Calculations on Ta4GeC2Sb [P-6m2] with DFT-r2SCAN yield a Bader partial charge averaged over Ta sites of 1.48 e, a Bader partial charge averaged over Ge sites of -1.03 e, a Bader partial charge averaged over C sites of -2.01 e and a Bader partial charge averaged over Sb sites of -0.86 e.

With r²SCAN+rVV10, we obtain for monoclinic Rb2HoPuTe4 (rubidium holmium plutonium telluride) [P2/m] a formation enthalpy of -1.5 eV/atom.

With SevenNet-0 (machine-learned potential), we obtain for rhombohedral Y3C2 (yttrium carbide) [R-3m] (-1.6% biaxial strain parallel to (11-20)) a cell volume per atom of 20 Å³/atom.

With PET-OMAD-S (machine-learned potential), we obtain for tetragonal ZrHg2Sb (zirconium mercury antimonide) [I-4m2] a formation enthalpy of -0.2 eV/atom.

With DFT-r2SCAN, we obtain for cubic Fe2NiSi (iron nickel silicide) [F-43m] a highest magnetic moment on any atom of 2.90 μB, a μ_0M_s of 1.42 T and a Fermi-level spin polarization magnitude of 20 %. Experiment gives it a saturation moment per atom of 1.025 μB (inverse Heusler, Hg2CuTi type, SQUID magnetometry).

With DFT-r2SCAN, we obtain for (NH4)2AlB5O10·4H2O [C2221] a Vzz(N) of 0.30 ×10²¹ V/m², a N quadrupolar asymmetry parameter ηQ of 0.95, a magnitude of CQ(N) of 0.146 MHz, a highest pure quadrupole resonance frequency of nitrogen of 0.145 MHz, a Vzz(Al) of 0.86 ×10²¹ V/m² and an Al quadrupolar asymmetry parameter ηQ of 0.97.

With PET-MAD-S 1.6+D3(BJ) (machine-learned potential), we obtain for Hg2AsI2 [P-1] (at 4 GPa) (remark: without LO-TO splitting) a highest phonon wavenumber at q = 0 (without LO–TO splitting) of 258 cm⁻¹.

With r²SCAN+D3(BJ), we obtain for monoclinic AsTe2 [P21] a volumetric mass density of 5.984 g/cm3, an average nearest-neighbor distance ⟨dNN⟩ of 2.637 Å, an a of 4.488 Å, a lattice parameter b of 11.27 Å, a cell parameter along the c axis of 7.579 Å and a lattice angle β of the conventional cell of 107.1 degrees.

With DFT-r2SCAN, we obtain for monoclinic SrGeV2O8 [C2/c] a C46 of 6.4 GPa.

Calculations on TmP5 [P21/m] with DFT-r2SCAN yield a high-frequency dielectric constant of 11.8, a phonon contribution to the static permittivity of 1.93, a refractive index n of 3.43, a birefringence Δn of 0.185, a sub-bandgap reflectance of 0.301 and an electronic polarizability volume of 22.3 Å³ per formula unit.

Calculations on the (201) face of orthorhombic Sc4MgIn3 intermetallic [Pmma] with DFT-r2SCAN yield a surface energy γ of 1.4 J/m^2.

Calculations on orthorhombic Zn8SeTe7 [Pmm2] with DFT (LDA) yield an effective mass of electrons of 0.07 m0.

With DFT-r2SCAN, we obtain for tetragonal Mn2Au6Ga intermetallic [P42/mnm] a site-projected magnetic moment of Mn of 4.24 μB.

Calculations on rhombohedral SrIrAl2 intermetallic [R3m] with DFT-r2SCAN yield a cell volume per atom of 23 Å³/atom.

With r²SCAN with HSE06's shift, we obtain for non-crystalline silicon aluminum phosphorus oxide (Si0.54Al0.28P0.18O1.95) (remark: a learned potential made the glass) a calculated Tauc gap energy ET of 7.130 eV and an index of refraction at 633 nm of 1.480.

With r²SCAN+rVV10 with HSE06 band edges, we obtain for zinc at an interstitial site in hexagonal BN (in the growth limit that most favours this defect) a ΔHf (EF = E_VBM + Eg/2) of 4.63 eV.